DFT (r2SCAN) gives Zr₃Ge₂ (space group P4/mbm) an energy above hull of 0.0 meV/atom, a cohesive energy of 5.86 eV/atom, a states at Fermi level of 0.76 per eV per atom, an unenhanced Sommerfeld coefficient of 9.00 mJ/(mol K²) and a density of 7.14 g/cm³.
DFT (r2SCAN) gives V₃Se₄ (space group C2/m) an energy above hull of 0.0 meV/atom, a cohesive energy of 4.49 eV/atom, a states at Fermi level of 0.11 per eV per atom, an unenhanced Sommerfeld coefficient of 1.75 mJ/(mol K²) and a density of 5.73 g/cm³.
DFT (r2SCAN) predicts that Ba8IrPt2Au (space group Cmmm) has an energy above hull of 3 meV/atom, a cohesive energy of 3.75 eV/atom, a states at Fermi level of 0.34 per eV per atom, an unenhanced Sommerfeld coefficient of 9.7 mJ/(mol K²), a density of 5.88 g/cm³ and a formation energy with spin-orbit coupling of -0.530 eV/atom.
DFT (r2SCAN) predicts that Ti₂Mo₄Al₃C₃ (space group C2/c) has an energy above hull of 100 meV/atom, a cohesive energy of 5.90 eV/atom, a states at Fermi level of 0.43 per eV per atom, an unenhanced Sommerfeld coefficient of 12.1 mJ/(mol K²) and a density of 6.21 g/cm³.
DFT (r2SCAN) predicts that CaF2-type PtAl₂ has a mean linear thermal expansion coefficient at 300 K of 7.965 10⁻⁶/K, a mean Grüneisen parameter at 300 K of 1.544, a heat capacity at constant pressure at 300 K of 69.54 J/(mol K) and an entropy at 298.15 K of 87.06 J/(mol K).
DFT (r2SCAN) gives 3C-SiC an isochoric heat capacity (50 K) of 0.4 J/(mol K), an isochoric heat capacity (100 K) of 4.2 J/(mol K), an isochoric heat capacity (200 K) of 16.0 J/(mol K), an isochoric heat capacity (298 K) of 26.4 J/(mol K), an isochoric heat capacity (600 K) of 41.4 J/(mol K) and an isochoric heat capacity (1000 K) of 46.6 J/(mol K). As measured, it has a heat capacity of 26.8 J/(mol K) (β, 298.15 K).
DFT (r2SCAN) gives LaIr₂Si₂ (space group P4/nmm) an energy above hull of 22 meV/atom, a cohesive energy of 6.61 eV/atom, a states at Fermi level of 0.54 per eV per atom, an unenhanced Sommerfeld coefficient of 6.30 mJ/(mol K²), a density of 10.93 g/cm³ and a formation energy with spin-orbit coupling of -1.096 eV/atom. Measurements on LaIr2Si2 (P4/nmm) find a Sommerfeld coefficient of 8.1 mJ/(mol K²) (from the heat capacity, on a polycrystal).
DFT (r2SCAN) gives Tb₃NS₃ (space group Pnma) an isochoric heat capacity (50 K) of 44.1 J/(mol K), an isochoric heat capacity (100 K) of 94.5 J/(mol K), an isochoric heat capacity (200 K) of 139.3 J/(mol K), an isochoric heat capacity (298 K) of 156.1 J/(mol K), an isochoric heat capacity (600 K) of 169.4 J/(mol K) and an isochoric heat capacity (1000 K) of 172.9 J/(mol K).
DFT (r2SCAN) gives IrSiSe (space group P2₁/c) a vibrational entropy (50 K) of 4.8 J/(mol K), a vibrational entropy (100 K) of 20.7 J/(mol K), a vibrational entropy (200 K) of 53.4 J/(mol K), a vibrational entropy (298 K) of 78.3 J/(mol K), a vibrational entropy (600 K) of 127.2 J/(mol K) and a vibrational entropy (1000 K) of 164.7 J/(mol K).
DFT (r2SCAN) gives Ca₂MgPt₂ (space group Immm) an energy above hull of 0.0 meV/atom, a cohesive energy of 4.38 eV/atom, a states at Fermi level of 0.41 per eV per atom, an unenhanced Sommerfeld coefficient of 4.85 mJ/(mol K²), a density of 7.47 g/cm³ and a formation energy with spin-orbit coupling of -0.905 eV/atom.
DFT (r2SCAN) gives RbCuO (space group I4/mmm) a density at 300 K of 4.11 g/cm³, a static bulk modulus of 31 GPa, a bulk modulus at 0 K of 30 GPa, a bulk modulus at 300 K of 29 GPa, a heat capacity at constant pressure at 300 K of 66.9 J/(mol K) and a specific heat at 300 K of 0.405 J/(g K).
DFT (r2SCAN) gives Nb₅VMo₆ (space group Immm) an energy above hull of 19 meV/atom, a cohesive energy of 6.00 eV/atom, a states at Fermi level of 0.57 per eV per atom, an unenhanced Sommerfeld coefficient of 16.2 mJ/(mol K²) and a density of 9.27 g/cm³.